| Formula | Symmetry | Case | Method | Mean atomic volume [Å3/atom] | experiment |
|---|---|---|---|---|---|
| cubic Ga$_{4}$Ni$_{9}$Mn$_{3}$ | Pm-3m | - | DFT (r2SCAN) | 11.8 | - |
| tetragonal AgAuBaGe$_{2}$ | I-4m2 | - | DFT (PBEsol) | 22.1 | - |
| cubic MnSrNaH$_{6}$ | F-43m | - | DFT (r2SCAN) | 11.3 | - |
| AlAsSiS | P3m1 | - | rev-vdW-DF2 | 22.8 | - |
| monoclinic Ir$_{6}$VTi$_{3}$ | P2$_{1}$/m | - | DFT (r2SCAN) | 14.5 | - |
| orthorhombic MgBaTe$_{2}$ | Pnma | - | DFT (PBEsol) | 35.4 | - |
| In3GaS4 | Cmcm | - | SevenNet-0 (machine-learned potential) | 25.6 | - |
| tetragonal Cu$_{2}$Nb$_{3}$Ti$_{2}$ | I4/mmm | - | DFT (r2SCAN) | 15.8 | - |
| monoclinic ScK$_{2}$SbTe$_{3}$S | Pm | - | MACE-MPA-0 (machine-learned potential) | 32.3 | - |
| trigonal Cu$_{2}$Ni$_{3}$Co | P3m1 | - | DFT (r2SCAN) | 10.8 | - |
| monoclinic AuCuNiSe | P2$_{1}$/m | - | r2SCAN+rVV10 | 15.3 | - |
| monoclinic Ag$_{6}$Cl$_{5}$F | C2/m | - | DFT (r2SCAN) | 20.1 | - |
| hexagonal Al$_{3}$Au$_{2}$Y | P6/mmm | - | DFT (r2SCAN) | 18.6 | - |
| hexagonal Rh$_{5}$Mo | P-62m | - | DFT (r2SCAN) | 13.9 | - |
| cubic USi$_{3}$ | Pm-3m | - | OFR2 | 15.9 | volume = 16.36 Å³/atom (diffraction) |
| tetragonal AuAg | P4/mmm | superlattice with a 3 + 3 repeat | PBEsol+D3 | 16.7 | - |
| triclinic C$_{10}$H$_{8}$Br$_{2}$Cl$_{2}$N$_{2}$Pd | P-1 | at 0.5 GPa | r2SCAN+D3(BJ)-ATM | 13.3 | C10H8Br2Cl2N2Pd (P-1) at ambient pressure: volume = 14.00 Å³/atom (150 K, diffraction) |
| monoclinic Bi$_{2}$Cu$_{4}$O | C2/m | - | r2SCAN+rVV10 | 16.9 | - |
| monoclinic C$_{14}$H$_{12}$ClCuN$_{2}$O$_{4}$ | C2/c | - | r2SCAN+rVV10 | 9.7 | - |
| orthorhombic NbTaAsP | Pmm2 | under biaxial strain of -2% in the (001) plane | DFT (r2SCAN) | 16.3 | - |
| monoclinic CeTe$_{2}$Br$_{2}$ | C2/m | - | r2SCAN+rVV10 | 35.0 | - |
| CsHgF4 | C2/c | - | DFT (r2SCAN) | 19.9 | - |
| triclinic HgPb$_{3}$Te$_{4}$ | P-1 | atomic ordering with C2/m symmetry | DFT (PBEsol) | 31.8 | - |
| monoclinic PtSeSO$_{8}$ | Cm | under biaxial strain of -1.6% in the (010) plane | rev-vdW-DF2 | 13.8 | - |
| Zr2SeS2 | Immm | - | DFT (r2SCAN) | 21.6 | - |
| monoclinic RhBa$_{2}$F$_{8}$ | C2/m | - | DFT (r2SCAN) | 17.9 | - |
| monoclinic Ga$_{5}$InAu$_{2}$Sr$_{2}$ | C2 | - | r2SCAN+SOC | 21.8 | - |
| orthorhombic IrPdGeSi | Cmmm | - | optPBE-vdW | 15.5 | - |
| Y$_{2}$Sr$_{3}$Ge$_{3}$O$_{12}$ garnet | - | - | DFT (r2SCAN) | 14.1 | - |
| SiC | P-4m2 | -0.5% biaxial strain in the (001) plane | DFT (LDA) | 10.4 | unstrained SiC (R3m): volume = 10.33 Å³/atom (diffraction) |
| orthorhombic In$_{2}$PtGeS$_{5}$ | Cmcm | - | r2SCAN+rVV10 | 20.5 | - |
| SrIn2S4 | Fddd | - | r2SCAN+rVV10 | 25.7 | volume = 25.66 Å³/atom (diffraction) |